According to DFT (PBEsol), the point defect Co<sub>Li</sub> (site 1 of 2) in rhombohedral Li<sub>2</sub>NbO<sub>6</sub>Ta (R3) (1/8 substitution) has a net spin magnetisation per cell of 2 μ_B and a largest atomic spin magnetic moment of 1.950 μ_B.
At the r²SCAN+D4 level, orthorhombic ClGaSe (Pnnm) shows an electron density-of-states effective mass of 0.35 mₑ, a minimum CB to CB+1 separation ΔE<sub>min</sub> around the CBM of 0.33 eV, a lightest principal electron mass of 0.21 mₑ, a maximum directional electron effective mass of 0.57 mₑ, an energy of the next band above the CBM at the same k-point, relative to the CBM of 0.54 eV and a hole density-of-states effective mass of 5.65 mₑ.
At the r²SCAN+rVV10 level, LaNd2Ta3O12 (Cmc21) shows a mass density of 8.06 g/cm³ and a signed distance to the hull of all other phases (positive above) of 31 meV per atom.
At the DFT (PBEsol) level, tetragonal As<sub>2</sub>CsHTi<sub>2</sub> (P4/mmm) shows a resistivity ρ at 300 K of 45.1 μΩ·cm.
At the r²SCAN with spin-orbit coupling level, tetragonal Cs<sub>3</sub>LiPb<sub>5</sub> (I4mm) shows a valence-band-edge valley splitting calculated with r²SCAN of 0.000 meV.
At the r²SCAN+rVV10 level, monoclinic Ba<sub>3</sub>S<sub>8</sub>Ta<sub>2</sub> (P2/m) shows an average volume per atom of 25.1 Å³/atom. In experiments on it, the volume is 25.06 Å³/atom (diffraction).
At the DFT (r2SCAN) level, RbBa2(N3)5 (P2/c) shows a mass density of 3.28 g/cm³, a signed distance to the hull of all other phases (positive above) of 46 meV per atom and a cohesive energy per atom of 4.48 eV/atom.
According to derived from perturbation theory for the dielectric response (r²SCAN), trigonal F<sub>2</sub>O<sub>6</sub>V<sub>2</sub>Zr (P-3m1) has a refractive index for light polarised along the slowest principal axis of 2.02 and a largest principal value of Z*(Zr) of 8.25 e.
At the hybrid DFT (HSE06) level, cubic AgBr (F-43m) shows a computed smallest valence-to-conduction band separation at the same k-point of 2.43 eV. As measured, AgBr (phase not stated) has a smallest direct gap of 4.44 eV (4.2 K, exciton peak plus binding energy, optical absorption).
At the HSE06@PBE level, trigonal MgO<sub>2</sub>Zn (P3m1) (biaxial ε<sub>∥</sub> = -1.5%, (0001) plane) shows a computed E<sub>g</sub> of 3.60 eV. As measured, Mg0.5Zn0.5O (alloy) has a band gap of 4.5 eV (film, metastable solid solution).
At the PBEsol, from the optical spectrum level, tetragonal AgSb<sub>2</sub>Sc (P4/nmm) (wavelength: 1550, thickness: 10) shows a plasma frequency of the Drude term of 4.90 eV.
According to SevenNet-0 (machine-learned potential), cubic Au<sub>2</sub>Na (Fd-3m) has a lowest zone-center optical phonon frequency (negative if imaginary) of 42.88 cm⁻¹.
According to revTPSS, rhombohedral Al<sub>2</sub>InO<sub>6</sub>Sc (R3) (-4.5% uniaxial strain parallel to [0001]) has a reciprocal of the direction-averaged inverse hole effective mass of 0.860 mₑ.
At the DFT (r2SCAN) level, fluorite-type H<sub>2</sub>Lu (Fm-3m) shows a resistivity ρ at 300 K of 14.0 μΩ·cm. In the lab, it shows a resistivity of 9.3 μΩ cm (cubic fluorite, 295 K, four-probe resistivity).
According to DFT (r2SCAN), the (0001) surface plane of rhombohedral In<sub>3</sub>N<sub>3</sub>Zr<sub>4</sub> (R-3m) has a H<sub>2</sub> dissociation barrier starting from the gas-phase molecule at the r2SCAN level of 0.81 eV, a transition-state energy E<sub>TS</sub> for dissociative adsorption of H<sub>2</sub> (r²SCAN) of 0.81 eV and a r2SCAN energy of H<sub>2</sub> fragments coadsorbed on neighboring sites of 0.02 eV.
At the DFT (r2SCAN) level, tetragonal B<sub>2</sub>FeIr<sub>4</sub>Sc<sub>2</sub>Si (P4/mbm) shows an enthalpy of formation of -0.88 eV/atom.